DFT results

B1 scandium monosulfide / r²SCAN / superconducting gap: 1.4 meV / gap spread: 54 % / London penetration depth: 40 nm / coherence length: 62 nm / Sommerfeld coefficient with phonon enhancement: 4.6 mJ/(K² mol of formula units) / states of both spins at Fermi level: 0.51 per eV per atom [expt.: Sommerfeld coefficient = 5.16 mJ/(mol K²) (below 9 K, from the specific heat, on a polycrystal)]
rock-salt YS (Fm-3m) / r²SCAN / superconducting gap: 0.69 meV / gap spread: 62 % / London penetration depth: 37 nm / coherence length: 160 nm / Sommerfeld coefficient with phonon enhancement: 3.6 mJ/(K² mol of formula units) / states of both spins at Fermi level: 0.45 per eV per atom [expt.: Sommerfeld coefficient = 3 mJ/(mol K²) (single crystal, low-temperature specific heat)]
niobium tin carbide MAX phase / PBEsol + spin-orbit coupling / superconducting gap: 0.067 meV / London penetration depth: 43 nm / coherence length: 1500 nm / Sommerfeld coefficient with phonon enhancement: 5.6 mJ/(K² mol of formula units) / states of both spins at Fermi level: 0.42 per eV per atom / plasma energy: 5.5 eV [expt.: Sommerfeld coefficient = 5.72 mJ/(mol K²) (MAX phase, low-temperature heat capacity)]
AuGa2 (Fm-3m, no. 225) / PBEsol + spin-orbit coupling / superconducting gap: 0.10 meV / London penetration depth: 34 nm / coherence length: 1500 nm / Sommerfeld coefficient with phonon enhancement: 3.3 mJ/(K² mol of formula units) / states of both spins at Fermi level: 0.31 per eV per atom / plasma energy: 7.2 eV [expt.: Sommerfeld coefficient = 2.7 mJ/(mol K²) (CaF2 type, low-temperature calorimetry)]
PtSbS (P213, no. 198) / PBEsol + spin-orbit coupling / superconducting gap: 0.35 meV / gap spread: 54 % / London penetration depth: 91 nm / coherence length: 130 nm / Sommerfeld coefficient with phonon enhancement: 5.6 mJ/(K² mol of formula units) / states of both spins at Fermi level: 0.50 per eV per atom [expt.: Sommerfeld coefficient = 4.23 mJ/(mol K²) (from 2 to 4.5 K, from the heat capacity, on a polycrystal)]